First-principles data

r²SCAN gives orthorhombic ordered Sr$_{0.5}$Ca$_{0.5}$Au$_2$ in Immm a ħω_p (intraband, unscreened) of 5.20 eV, a lowest bare plasma energy over all polarisations of 4.25 eV, a position of the lowest plasmon resonance of 8.12 eV, a −ε$_1$/ε$_2$ at 633 nm of 0.24, a solar-weighted absorptance of an optically thick sample of 44 % and a T$_{vis}$ of a 10 nm film of 42 %.
optB88-vdW predicts that monoclinic lanthanum iron aluminum oxide (La$_2$FeAlO$_6$) in C2/m (+3% biaxial strain in the (001) plane, other dimensions held) has a highest spin magnetic moment among all atomic sites of 3.931 Bohr magnetons.
When Rb2Zn3(SeO3)4 (P21/c) is measured, the volume is 17.32 Å³/atom (293 K, diffraction). r2SCAN0 predicts that monoclinic Rb$_2$Zn$_3$(SeO$_3$)$_4$ in P2$_1$/c has a volume of 17.5 A^3/atom.
PBEsol gives cobalt incorporated on the tantalum sublattice (Co$_{\mathrm{Ta}}$) in trirutile Ta$_2$VO$_6$ (1 in 8) (remark: not the ground state) a ΔE$_{sub}$ of 3.62 eV.
r²SCAN gives Mo3CrGa2C2 in P3m1 an energy width of the spin-wave spectrum of 311 meV.
r²SCAN gives Ho1 K3 O7 Si2 in #193 (at 300 K) a cubic-to-harmonic force ratio in percent at classical thermal displacements of 15, a four-phonon scattering as a percentage of all scattering of heat-carrying phonons of 16 and a Wigner coherence term as a percentage of total κ$_L$ of 41.
r2SCAN with HSE06 band edges gives neodymium incorporated on the zinc sublattice (Nd$_{\mathrm{Zn}}$) in cubic Zn$_4$P$_6$N$_{12}$S in I$\bar{4}$3m (in equilibrium with the phases into which the crystal would decompose) a defect formation energy at the valence band maximum (q = +1) of -1.56 eV, a defect formation energy at the valence band maximum (q = 0) of 3.06 eV, a defect formation energy at the valence band maximum (q = -1) of 8.19 eV, a defect formation energy at the valence band maximum (q = -2) of 13.56 eV and a defect formation energy at the valence band maximum (q = -3) of 19.08 eV.
r²SCAN gives interstitial N in MnCo10B3 in Fm-3m a N binding energy (one added atom) of -0.91 eV, a lattice volume expansion due to a single nitrogen interstitial of 4.7 Å³ and a total magnetic moment of the cell with one extra N atom relative to the pristine cell of -1.91 Bohr magnetons.
r²SCAN predicts that a (101)-oriented surface of tetragonal Ta$_8$Mo intermetallic in I4/mmm (12.3 Å film) has a nearest-neighbor distance averaged over all atoms of 2.733 angstrom, a geometric slab thickness excluding atomic radii of 11.06 angstrom and a minimum nearest-neighbour distance of 2.629 angstrom.
r²SCAN gives monoclinic Sc$_3$Se$_2$S$_2$ in C2/m an average partial charge on scandium by Bader partitioning of 1.77 e, an average partial charge on selenium by Bader partitioning of -1.33 e and an average partial charge on sulfur by Bader partitioning of -1.32 e.
r2SCAN+rVV10 predicts that monoclinic C$_6$H$_{10}$Cl$_6$O$_2$ in P2$_1$/c has an electron effective mass in a direction tilted 5 degrees from the a axis of 2.4 m₀, an electron effective mass along the b axis of 12 m₀ and an electron effective mass along a direction 5° from the reciprocal axis c* of 20 m₀.
r2SCAN + SOC gives mobile holes (h⁺) in hexagonal cesium terbium sulfide (CsTbS$_2$) in P6$_3$/mmc a 900 K Seebeck coefficient when doped to 1e+18 carriers per cubic centimeter of 754 μV/K, a 900 K Seebeck coefficient when doped to 1e+19 carriers per cubic centimeter of 556 μV/K, a 900 K Seebeck coefficient when doped to 1e+20 carriers per cubic centimeter of 360 μV/K and a 900 K Seebeck coefficient when doped to 1e+21 carriers per cubic centimeter of 184 μV/K.
HSE06 + SOC gives monoclinic As$_2$TeSe$_2$ in C2/m an intrinsic σ/τ along the most conductive axis at 600 K of 0.0023 ×10¹⁸ per Ω m s, an intrinsic σ/τ along the most conductive axis at 900 K of 0.083 ×10¹⁸ per Ω m s, an electrical conductivity divided by relaxation time (undoped, second-best conducting axis, 600 K) of 0.0013 ×10¹⁸ per Ω m s, an electrical conductivity divided by relaxation time (undoped, second-best conducting axis, 900 K) of 0.042 ×10¹⁸ per Ω m s, an intrinsic conductivity per relaxation time σ/τ at 600 K along the least conductive axis of 0.00028 ×10¹⁸ per Ω m s and an intrinsic conductivity per relaxation time σ/τ at 900 K along the least conductive axis of 0.012 ×10¹⁸ per Ω m s.
r²SCAN predicts that NaSr2IrO6 in P21/c has a mean Bader atomic volume of sodium of 7.2 Å³, a mean Bader atomic volume of strontium of 16.5 Å³, a mean Bader atomic volume of iridium of 9.9 Å³ and a mean Bader atomic volume of oxygen of 14.0 Å³.
r²SCAN gives monoclinic Cs$_2$NaFe(CN)$_6$ in P2$_1$/c an electron effective mass for density of states calculations of 8.7 m₀, a conduction-band effective DOS at 300 K of 6.5e+20 cm^-3, a separation between the lowest conduction band and the next one of the same spin of 0.00 eV, an opposite-spin CB edge relative to the overall CB minimum of 3.21 eV, a m$_h$ of 18 m₀ and a hole density-of-states effective mass of 9.3 m₀.
r²SCAN predicts that amorphous GeSbSe (atomic ratio Ge:Sb:Se = 24:40:36) (remark: a learned potential made the glass) has a low-frequency dielectric constant of 27.104.